[PBEsol+DMFT] TaV2Ge6 (C222): γel = 18.360 mJ/(mol K²)
[PBEsol+DMFT] cubic ordered CoGa0.5Al0.5 (Fm-3m, no. 225): γel = 2.676 mJ/(mol K²)
[PET-MAD, harmonic, at constant volume, on a structure that the potential relaxed and DFT didn't] tetragonal Se5Y2Zn2 (P-4m2, no. 115): lattice specific heat Cv at 298 K (harmonic phonons, ML potential) = 214.2 J/(mol K)
[PBEsol+DMFT] tetragonal Co2Ge2Lu (I4/mmm, no. 139), (1 0 0) facet, d_slab = 5.8 Å: γel = 12.925 mJ/(mol K²)
[DFT-r2SCAN] cubic AlMg6O8 (Fm-3m, no. 225): distance to the convex hull = 111 meV atom⁻¹, energy of cohesion = 5.27 eV/atom, total DOS at the Fermi energy = 0.39 per eV per atom, band-structure Sommerfeld coefficient γ_band = 13.8 mJ/(mol K²), D_calc = 3.43 g/cm3
[DFT-r2SCAN] monoclinic Ag2AuCu2Pd2 (C2/m, no. 12): distance to the convex hull = 70 meV atom⁻¹, energy of cohesion = 3.64 eV/atom, total DOS at the Fermi energy = 0.28 per eV per atom, band-structure Sommerfeld coefficient γ_band = 4.62 mJ/(mol K²), D_calc = 11.89 g/cm3, E_form (SOC) = -0.048 eV/atom
[DFT-r2SCAN] Cr2Pd4Pt3 (C2/m): energy of cohesion = 4.69 eV/atom, total DOS at the Fermi energy = 1.13 per eV per atom, band-structure Sommerfeld coefficient γ_band = 23.85 mJ/(mol K²), D_calc = 13.91 g/cm3, E_form (SOC) = -0.198 eV/atom
[DFT-r2SCAN] monoclinic CrCuSe4 (P21/c, no. 14): distance to the convex hull = 58 meV atom⁻¹, energy of cohesion = 3.31 eV/atom, total DOS at the Fermi energy = 0.26 per eV per atom, band-structure Sommerfeld coefficient γ_band = 3.60 mJ/(mol K²), D_calc = 6.18 g/cm3
[DFT-r2SCAN] cubic Ga4Ni4Sr3 (I-43m, no. 217): distance to the convex hull = 13 meV atom⁻¹, energy of cohesion = 3.63 eV/atom, total DOS at the Fermi energy = 0.48 per eV per atom, band-structure Sommerfeld coefficient γ_band = 12.5 mJ/(mol K²), D_calc = 6.05 g/cm3
[DFT-r2SCAN] tetragonal AgGeRhSr (P4/nmm, no. 129): distance to the convex hull = 94 meV atom⁻¹, energy of cohesion = 4.04 eV/atom, total DOS at the Fermi energy = 0.44 per eV per atom, band-structure Sommerfeld coefficient γ_band = 4.12 mJ/(mol K²), D_calc = 6.74 g/cm3
[r2SCAN+rVV10] amorphous Al73Zr10Si9Li8 oxide (remark: a learned potential made the glass): phonon entropy at 300 K = 1.67 k_B per atom, zero-point vibrational energy = 89.3 meV atom⁻¹
[DFT-PBEsol] tetragonal Au3Pt (P4/mmm, no. 123): lowest optical phonon frequency at Γ (imaginary shown as negative) = 61.89 cm⁻¹, mean linear thermal expansivity at 300 K = 12.30 ppm/K, Grüneisen parameter at 300 K = 2.943, constant-pressure heat capacity at 300 K = 102.04 J/(mol K), 298.15 K entropy = 181.96 J/(mol K)
[PBEsol+DMFT] tetragonal Mn3P (I-4, no. 82), uniaxially strained by -1.6% along [001]: γel = 26.368 mJ/(mol K²); vs expt.: unstrained Mn3P (I-4): Sommerfeld coefficient = 104 mJ/(mol K²)
[DFT-r2SCAN] tetragonal Pd6SbTi (P4/mmm, no. 123): distance to the convex hull = 46 meV atom⁻¹, energy of cohesion = 4.48 eV/atom, total DOS at the Fermi energy = 0.48 per eV per atom, band-structure Sommerfeld coefficient γ_band = 8.96 mJ/(mol K²), D_calc = 10.83 g/cm3, E_form (SOC) = -0.493 eV/atom
[DFT-r2SCAN] rhombohedral GaMn2Pd4Sb (R-3m, no. 166): distance to the convex hull = 44 meV atom⁻¹, energy of cohesion = 4.04 eV/atom, total DOS at the Fermi energy = 0.38 per eV per atom, band-structure Sommerfeld coefficient γ_band = 7.20 mJ/(mol K²), D_calc = 9.63 g/cm3, E_form (SOC) = -0.508 eV/atom
[PBEsol+DMFT] tetragonal SV2 (P4/nmm, no. 129): γel = 6.405 mJ/(mol K²)
[r2SCAN+rVV10] triclinic Ag2AsPS4 (P1, no. 1): Cv(50 K) = 66.4 J/(mol K), Cv(100 K) = 114.4 J/(mol K), Cv(200 K) = 162.4 J/(mol K), Cv(298 K) = 180.0 J/(mol K), Cv(600 K) = 194.4 J/(mol K), Cv(1000 K) = 197.6 J/(mol K)
[DFT-r2SCAN] monoclinic La3O12Sc4Y (Pm, no. 6): Cv(50 K) = 60 J/(mol K), Cv(100 K) = 166 J/(mol K), Cv(200 K) = 326 J/(mol K), Cv(298 K) = 402 J/(mol K), Cv(600 K) = 470 J/(mol K), Cv(1000 K) = 488 J/(mol K)
[PBEsol+DMFT] orthorhombic B2Ga2Ru3 (Cmmm, no. 65): γel = 9.163 mJ/(mol K²)
[DFT-r2SCAN] monoclinic MoTa6 (C2/m, no. 12): distance to the convex hull = 8 meV atom⁻¹, energy of cohesion = 7.69 eV/atom, total DOS at the Fermi energy = 1.04 per eV per atom, band-structure Sommerfeld coefficient γ_band = 17.15 mJ/(mol K²), D_calc = 15.87 g/cm3, E_form (SOC) = -0.070 eV/atom
[PBEsol+DMFT] orthorhombic GaMgTiZn (Pmmm, no. 47): γel = 5.616 mJ/(mol K²)
[DFT-r2SCAN] Ba2MgAu4Al3 (P-4m2): distance to the convex hull = 43 meV atom⁻¹, energy of cohesion = 3.66 eV/atom, total DOS at the Fermi energy = 0.70 per eV per atom, band-structure Sommerfeld coefficient γ_band = 16.4 mJ/(mol K²), D_calc = 8.33 g/cm3, E_form (SOC) = -0.657 eV/atom
[DFT-r2SCAN] tetragonal HfNV (P4/nmm, no. 129): distance to the convex hull = 0.0 meV atom⁻¹, energy of cohesion = 6.64 eV/atom, total DOS at the Fermi energy = 0.33 per eV per atom, band-structure Sommerfeld coefficient γ_band = 2.31 mJ/(mol K²), D_calc = 10.88 g/cm3, E_form (SOC) = -1.365 eV/atom
[DFT-r2SCAN] Mg6Pd5Zn (Immm): distance to the convex hull = 17 meV atom⁻¹, energy of cohesion = 3.30 eV/atom, total DOS at the Fermi energy = 0.32 per eV per atom, band-structure Sommerfeld coefficient γ_band = 9.1 mJ/(mol K²), D_calc = 6.45 g/cm3